Simulation summary

We ran r2SCAN+D4 on WMo2Se6 (space group P-62m) and found that its crystallographic density D_x is 6.91 g/cm3 and its decomposition energy (negative if stable) is 23 meV/atom. When NbN (phase not stated) is measured, the formation enthalpy is -59 kcal/mol (298 K). When WC-type niobium(III) nitride (space group P-6m2) is calculated with GGA-PBE, the heat of formation is -1.1 eV/atom. We ran GGA-PBEsol on hexagonal MgBeSi (magnesium beryllium silicide) (space group P-6m2) and found that its crystallographic density D_x is 2.23 g/cm3 and its DOS at E_F is 0.24 per eV per atom. We ran r²SCAN on tetragonal La2Mg3Os intermetallic (space group P4/mmm) and found that its crystallographic density D_x is 5.76 g/cm3, its decomposition energy (negative if stable) is 94 meV/atom, its energy of cohesion is 3.58 eV/atom and its DOS at E_F is 0.52 per eV per atom. We ran RPBE on the (011) surface plane of orthorhombic Sm3Cu4Ge4 (samarium copper germanide) (space group Immm) and found that its RPBE energy barrier for dissociative chemisorption of H2(g) is 0.48 eV, its RPBE transition-state energy for H2 dissociation is 0.48 eV and its final-state energy E_FS for H2 dissociation (adjacent fragments, RPBE) is 0.34 eV. We ran GGA-PBEsol on hexagonal Li3As (trilithium arsenide) (space group P63/mmc) (+1% uniaxial strain parallel to [0001]) and found that its strain energy E_s is 0.447 meV/atom and its applied uniaxial stress (σ > 0 for tension) is 0.896 GPa. When ZrTiO4 (space group I-4m2) (+2% biaxial strain in the (001) plane) is calculated with GGA-PBE, the electron effective mass m* is 0.75 m0. When monoclinic SrOsO5 (strontium osmium oxide) (space group P21/c) is calculated with r2SCAN+rVV10, the mean atomic volume is 16 Å³/atom. We ran r²SCAN on rhombohedral CsRh3PbSe2 (cesium rhodium lead selenide) (space group R-3m) and found that its mean atomic volume is 28 Å³/atom. When sodium-doped SnSe with a dopant concentration of 10^18.92 cm⁻³, grown at 350 °C and anion share 1 is calculated with HSE (33% exact exchange) defect energies in mass action, the log10 of the free hole concentration p in cm⁻³ is 18.93, the log10 of the compensating charge density in e/cm³ is 13.68, the log₁₀(solubility/cm⁻³) is 19.02 and the μ − μ_sat is -0.0258 eV. As measured, Li2MoO4 (R-3) has a volume of 13.49 Å³/atom (150 K, diffraction). When tetragonal Li2MoO4 (lithium orthomolybdate) (space group I-42d) is calculated with GGA-PBE, the mean atomic volume is 13 Å³/atom. Experiment gives K (Im-3m) at ambient pressure a volume of 71.77 Å³/atom (66 K, diffraction). When body-centered cubic elemental potassium (at a pressure of 2 GPa) is calculated with GGA-PBEsol, the mean atomic volume is 52 Å³/atom. When hexagonal Sr2MnSF4 (space group P63/mmc) is calculated with r2SCAN+U, the mean atomic volume is 18 Å³/atom. Experimentally, YCu (Pm-3m) has a Poisson's ratio of 0.3 (from measured elastic constants). Experimentally, YCu (Pnma) has a Debye temperature of 260 K (calorimetric, calorimetry 2-80 K). When rhombohedral YCu intermetallic (space group R-3m) is calculated with PET-OMAD-S (machine-learned potential), the c44 is 31.94 GPa, the VRH Poisson's ratio is 0.299, the polycrystalline longitudinal sound velocity is 4.316 km s⁻¹, the transverse elastic wave velocity in the polycrystal is 2.312 km s⁻¹ and the Debye temperature from elastic constants is 282.9 K. We ran r2SCAN+rVV10 on monoclinic SrMg5As4 (strontium magnesium arsenide) (space group P2/m) and found that its hole effective mass in the lightest direction is 0.44 m0, its effective hole mass m_h* along the direction of largest mass is 1.14 m0, its valence-band DOS effective mass is 1.66 m0, its VB1–VB2 splitting at the VBM is 0.17 eV, its smallest energy separation to the next band among states near the valence band maximum is 0.00 eV and its abs(E_v↑ − E_v↓) is 0.00 eV. When trigonal KLiSiF6 (space group P312) is calculated with r2SCAN+rVV10, the lowest zone-center optical phonon frequency is 96 cm^-1 and the highest phonon frequency at Γ with the non-analytical term correction is 845 cm^-1. We ran r2SCAN+U on orthorhombic MnGeO4 (space group Cmmm) and found that its net magnetic moment μ is 0.0 μB/atom. We ran GGA-PBEsol on cubic Ni3Ge (nickel germanide) (space group Pm-3m) (constrained to the Ni3Sn lattice) and found that its net magnetic moment μ is 0.0 μB/atom. We ran GGA-PBE on Eu(OH)Cl (space group P63mc) and found that its maximum local magnetic moment is 6.69 μB, its magnetization is 1.10 T and its energy change from FM to the most stable non-FM ordering is 1 meV per magnetic atom. Experimentally, LaVO4 (P21/c) has a volume of 13.90 Å³/atom (293 K, diffraction). We ran LDA on tetragonal lanthanum orthovanadate (space group I41/amd) (compare: elements) and found that its volume V calculated within the local density approximation (LDA) is 14.52 Å³/atom and its LDA-calculated formation enthalpy ΔH_f at 0 K is -3.316 eV/atom. We ran GGA-PBEsol on trigonal Cd2SSe (space group P3m1) and found that its mean atomic volume is 26 Å³/atom. We ran GGA-PBEsol on cubic ScRh2Al intermetallic (space group Fm-3m) and found that its lowest principal resistivity ρ_min at 300 K (phonon scattering only) is 7.83 micro-ohm cm, its resistivity anisotropy ρ_max/ρ_min is 1.00, its electron-phonon resistivity at 77 K in the Ziman approximation is 0.91 micro-ohm cm, its temperature coefficient of the phonon-limited resistivity at 300 K is 0.39 % per K, its electron mean free time in the Drude model at 300 K is 87.6 fs and its Drude plasma frequency ω_p from PBEsol is 2.67 eV. In the lab, Pd (Fm-3m) shows a shear modulus of 46.15 GPa (cubic, 298 K), a Young's modulus of 123 GPa (polycrystal, conventional grain size), a C11 of 227.1 GPa (cubic, single crystal), a C12 of 176.1 GPa (fcc, 0 K) and a C44 of 72 GPa (single crystal). When Pd (palladium) is calculated with PET-OMAD-S (machine-learned potential), the arithmetic mean of the Voigt and Reuss shear moduli is 32.33 GPa, the VRH Young's modulus is 92.18 GPa, the c11 is 219.8 GPa, the c12 is 198.9 GPa, the c44 is 65.59 GPa and the maximum phonon frequency at Γ (simulation cell) is 230.3 cm^-1. When NaMnO3 (space group P1) is calculated with r2SCAN+rVV10, the crystallographic density D_x is 3.58 g/cm3 and the energy of cohesion is 4.37 eV/atom.